Formula & Space group & Method & Result & experimental value \\
\hline
monoclinic ordered WTe$_{1.5}$S$_{0.5}$ & Pm & HSE06 & theoretical minimum direct band gap 1.39 eV & - \\
NaAgO & I4/mmm & HSE06 & theoretical minimum direct band gap 2.61 eV & - \\
AgNiF3 & R-3 & HSE06 & theoretical minimum direct band gap 3.64 eV & - \\
orthorhombic ordered In$_{0.5}$Al$_{0.5}$P & Pna2$_{1}$ & HSE06 & theoretical minimum direct band gap 2.54 eV & In0.5Al0.5P (alloy, F-43m): smallest direct gap = 2.69 eV (film, 5 K) \\
Ba2SrWO6 & Fm-3m & PBE0 & theoretical minimum direct band gap 5.08 eV; ρ$_{calc}$ 6.71 g/cc & - \\
CrNbF6 & I4/mmm & r²SCAN+U & theoretical minimum direct band gap 0.94 eV & - \\
rhombohedral Al1 H3 K1 & R-3m & HSE06 & theoretical minimum direct band gap 4.20 eV & - \\
double perovskite Sr$_{2}$YTaO$_{6}$ & - & HSE06 & theoretical minimum direct band gap 5.53 eV & band gap = 4.7 eV (powder, diffuse reflectance) \\
tetragonal Ba3 N4 O1 Os1 & I4/mcm & HSE06 & theoretical minimum direct band gap 2.38 eV & - \\
monoclinic F4 Na3 O2 V1 & Pc & HSE06 & theoretical minimum direct band gap 4.76 eV & - \\
trigonal ordered GeBr$_{0.5}$Cl$_{1.5}$ & P3m1 & HSE06 & theoretical minimum direct band gap 3.41 eV & - \\
orthorhombic ordered K$_{0.5}$Na$_{0.5}$MnO$_{2}$ & Pmn2$_{1}$ & r²SCAN+U+rVV10 & theoretical minimum direct band gap 2.28 eV & - \\
Tl2Cd2TeO6 & C2/m & r²SCAN+rVV10 & theoretical minimum direct band gap 1.82 eV & - \\
2H-CuInO2 & P63/mmc & HSE06 & theoretical minimum direct band gap 2.65 eV; ρ$_{calc}$ 6.37 g/cc & - \\
rhombohedral Ba3 P14 & R32 & HSE06 & theoretical minimum direct band gap 1.71 eV & - \\
Ba2CeNiO6 & Fm-3m & r²SCAN+U & theoretical minimum direct band gap 1.52 eV & - \\
Li4PbO4 & Cmcm & HSE06 & theoretical minimum direct band gap 3.01 eV & - \\
tetragonal Ag1 Te2 Tl1 Zn1 & I-4m2 & HSE06 & theoretical minimum direct band gap 1.57 eV & - \\
rock salt NaF & Fm-3m & HSE06 & theoretical minimum direct band gap 8.47 eV; ρ$_{calc}$ 2.80 g/cc & band gap = 11.5 eV, density = 2.804 g/cm³ (rock salt, X-ray density) \\
trigonal La1 O6 Si1 Ta1 & P312 & HSE06 & theoretical minimum direct band gap 5.30 eV & - \\
Li2Al3O4N & R-3m & HSE06 & theoretical minimum direct band gap 6.52 eV & - \\
monoclinic Hf1 Lu2 S1 Se4 & C2/m & HSE06 & theoretical minimum direct band gap 1.84 eV & - \\
tetragonal F1 Mg1 Rb1 S1 & I-4m2 & HSE06 & theoretical minimum direct band gap 3.71 eV & - \\
orthorhombic Ga1 H2 Rb1 & Cmcm & r2SCAN & theoretical minimum direct band gap 1.30 eV & - \\